Simulation summary

UNiAs2 in #129 was studied in r²SCAN, where its atomic volume equals 18 Å^3/atom.
US2O9 in #2 was studied in r2SCAN+rVV10, where its atomic volume equals 14 Å^3/atom.
LiNbSiO5 in #9 was studied in r²SCAN, where its atomic volume equals 12 Å^3/atom.
Within r²SCAN, Ni3RhGe3Sb in #6 is found to have an atomic volume of 15 Å^3/atom.
Within GGA-PBEsol, NaInSe2 in R-3m (-3.6% biaxial strain in the (0001) plane) is found to have an atomic volume of 23 Å^3/atom. As measured, unstrained NaInSe2 (R-3m) has a volume of 23.79 Å³/atom (diffraction).
Within GGA-PBEsol, wurtzite SiGe is found to have an atomic volume of 21 Å^3/atom.
rutile GeO2 in P42/mnm (-1.5% biaxial strain in the (001) plane) was studied in GGA-PBEsol, where its atomic volume equals 9 Å^3/atom. In the lab, unstrained GeO2 (P42/mnm) shows a volume of 9.26 Å³/atom (diffraction).
rock-salt SrO in Fm-3m was studied in rigid-ion Morse (force field), where its atomic volume equals 17 Å^3/atom. Experimentally, it has a volume of 17.01 Å³/atom (diffraction).
LuCoP in #187 was studied in GGA-PBE, where its atomic volume equals 16 Å^3/atom.
Within LDA, K in #229 (P = 1 GPa) is found to have an atomic volume of 52 Å^3/atom. Measurements on K (Im-3m) at ambient pressure find a volume of 71.77 Å³/atom (66 K, diffraction).
Within r2SCAN+rVV10, NaRaF3 in Pm-3m is found to have an atomic volume of 15 Å^3/atom.
Ca3Ga2Ge2 in #71 was studied in r²SCAN, where its atomic volume equals 24 Å^3/atom.